Reported measurements

- CaHBr (PbFCl type, P4/nmm, 6 atoms per cell): unit-cell volume (experimental) 117.7 Å³
- FeS (mackinawite, P4/nmm, Z = 2, sulfur-deficient FeS1-x, x 0.04-0.07): unit-cell volume (experimental) 67.93 Å³
- InHO2 (Pa-3, 16 atoms per cell, powder, X-ray diffraction): unit-cell volume (experimental) 150.2 Å³
- Ho2O3 (cubic, Ia-3, 80 atoms per cell): unit-cell volume (experimental) 1191 Å³